DFT-LDA run on cubic Ca2ScTaO6 (Fm-3m, #225) finished: formation energy from the elements = -3.4 eV per atom
vdW-DF-C09 run on rhombohedral Ge5SSe3Te (R3m, #160) (remark: doubtful: it includes the strain energy of another functional's geometry) finished: formation energy from the elements = -0.3 eV per atom
r²SCAN+rVV10 run on tetragonal YBr2 (I4/mmm, #139) finished: formation energy from the elements = -1.8 eV per atom
r²SCAN+rVV10 run on monoclinic KAgMg2Cl6 (C2/c, #15) finished: formation energy from the elements = -1.8 eV per atom
MS2 run on D022 WNi3 (remark: doubtful: it includes the strain energy of another functional's geometry) finished: formation energy from the elements = 0.0 eV per atom
DFT-LDA run on Pb3FeNb2O9 (P-3m1) (remark: doubtful: it includes the strain energy of another functional's geometry) finished: formation energy from the elements = -2.1 eV per atom
r²SCAN run on BaV2O6 (Pbcn) finished: formation energy from the elements = -2.8 eV per atom [measured: BaV2O6 (C222): formation enthalpy = -2280 kJ/mol, or -2.63 eV/atom (298 K, thermochemical tables)]
HSE06+D3 run on orthorhombic CuSbTeSe (Pnma, #62) finished: formation energy from the elements = -0.2 eV per atom
r²SCAN run on orthorhombic Mg6GaSn2 (Immm, #71) finished: formation energy from the elements = -0.2 eV per atom
r²SCAN run on tetragonal VMn2Ni9 (P4/mmm, #123) finished: formation energy from the elements = -0.2 eV per atom
DFT-LDA run on trigonal HfVInC (P-3m1, #164) (remark: doubtful: it includes the strain energy of another functional's geometry) finished: formation energy from the elements = -0.6 eV per atom
r²SCAN run on triclinic In2Al2AsSb3 (P1, #1) finished: formation energy from the elements = -0.3 eV per atom
r²SCAN run on orthorhombic Sc4PtAu3 (Pmmm, #47) finished: formation energy from the elements = -1.0 eV per atom
BLYP run on PbHfO3 (R3m) finished: formation energy from the elements = -2.8 eV per atom
r²SCAN run on orthorhombic Li4La3Ge4 (Immm, #71) finished: formation energy from the elements = -0.8 eV per atom
r²SCAN run on hexagonal Y3Rh2AgIn3 (P-62m, #189) finished: formation energy from the elements = -0.7 eV per atom
r²SCAN+rVV10 run on monoclinic C3H3NOS2 (P2_1/c, #14) finished: formation energy from the elements = -0.2 eV per atom
revTPSS run on GaAl2N2As (I-4m2) (remark: doubtful: it includes the strain energy of another functional's geometry) finished: formation energy from the elements = -0.5 eV per atom
r²SCAN run on orthorhombic Ag13Al3 (Amm2, #38) finished: formation energy from the elements = 0.0 eV per atom
r²SCAN+U+rVV10 run on monoclinic RbMgMnBr5 (C2/c, #15) finished: formation energy from the elements = -1.6 eV per atom
MACE-MPA-0 (machine-learned potential) run on triclinic Al3GaBi4S8 (P-1, #2) finished: formation energy from the elements = -0.7 eV per atom
HSE run on rhombohedral MgHg3S4 (R3m, #160) finished: formation energy from the elements = -0.5 eV per atom
r²SCAN run on SrLa4Si3O13 (P-3) finished: formation energy from the elements = -3.6 eV per atom
r²SCAN run on rhombohedral BaZrTiTaN4 (R3m, #160) finished: formation energy from the elements = -1.4 eV per atom
GGA-PBEsol run on monoclinic Y2Zr2O7 (C2/m, #12) finished: formation energy from the elements = -3.5 eV per atom [measured: Y2Zr2O7 (Fm-3m): formation enthalpy = -3.8838 eV/atom (298 K)]
PET-OMat-S (machine-learned potential) run on antiperovskite Lu3InN (Pm-3m) finished: formation energy from the elements = -1.0 eV per atom
r²SCAN run on tetragonal Li2PtF6 (P4_2/mnm, #136) finished: formation energy from the elements = -2.4 eV per atom
HSE run on orthorhombic Ta3Al5 (Cmmm, #65) (remark: doubtful: it includes the strain energy of another functional's geometry) finished: formation energy from the elements = -0.3 eV per atom
GGA-PBEsol run on trigonal NaMgTeI (P3m1, #156) finished: formation energy from the elements = -1.1 eV per atom
r²SCAN+rVV10 run on KHg2AuCl8 (P-1) finished: formation energy from the elements = -1.0 eV per atom
r²SCAN run on tetragonal Hg2SnP2Se (I-4m2, #119) finished: formation energy from the elements = -0.1 eV per atom
r²SCAN run on cubic ScAl (Pm-3m, #221) finished: formation energy from the elements = -0.4 eV per atom